Computed values

Calculations on perovskite KCoF₃ in Pm3̄m with revPBE yield a cell parameter a of 4.181 Å. In the lab, it shows a = 4.08 Å (perovskite, cubic perovskite cell).

Calculations on argutite (GeO₂) with HSE06+D3 yield a cell parameter a of 4.379 Å and a c-axis lattice parameter of 2.854 Å. When GeO2 (P42/mnm) is measured, a = 4.4, c = 2.9 Å (tetragonal).

With r2SCAN, we obtain for Sr6AsN in C2/m a cell parameter a of 7.369 Å, a b-axis lattice constant of 12.97 Å, a c-axis lattice parameter of 7.018 Å, a D_calc of 3.188 g/cc, an avg. NN distance rNN of 2.715 Å and a cell angle beta (conventional cell) of 107.3 degrees.

Calculations on a lead-for-aluminum substitution (Pb_Al) (site 2 of 3) in Ti₂CuAl₃ in P3m1 (8.33% Pb) with r2SCAN yield a cell parameter a of 2.884 Å, a c-axis lattice parameter of 13.31 Å, an avg. dopant–NN distance (12 neighbors) of 2.903 Å and a change in cell volume per atom of 3.629 %.

With PBEsol, we obtain for CsNpAgS3 in Cmcm a cell parameter a of 4.051 Å, a b-axis lattice constant of 15.09 Å, a c-axis lattice parameter of 10.25 Å, a D_calc of 6.082 g/cc, an avg. NN distance rNN of 2.664 Å and a shortest Ag nearest-neighbour distance of 2.442 Å. Experimentally, it has a = 4.077 Å (single crystal, 100 K, single-crystal X-ray diffraction, on the paper's own axes).

With r2SCAN, we obtain for a chlorine-for-selenium substitution (Cl_Se) in YScSe₂ in R3̄m (1 in 14) a cell parameter a of 3.973 Å, a c-axis lattice parameter of 19.46 Å, an avg. dopant–NN distance (6 neighbors) of 3.026 Å and a change in cell volume per atom of 0.252 %.

With r2SCAN, we obtain for La₂GaSb₄ in P4̄m2 a cell parameter a of 4.421 Å and a c-axis lattice parameter of 10.58 Å.

Calculations on KLiCrO₄ in I4̄ with HSE06 yield a cell parameter a of 5.558 Å, a c-axis lattice parameter of 8.014 Å, a D_calc of 2.174 g/cc and an avg. NN distance rNN of 1.841 Å.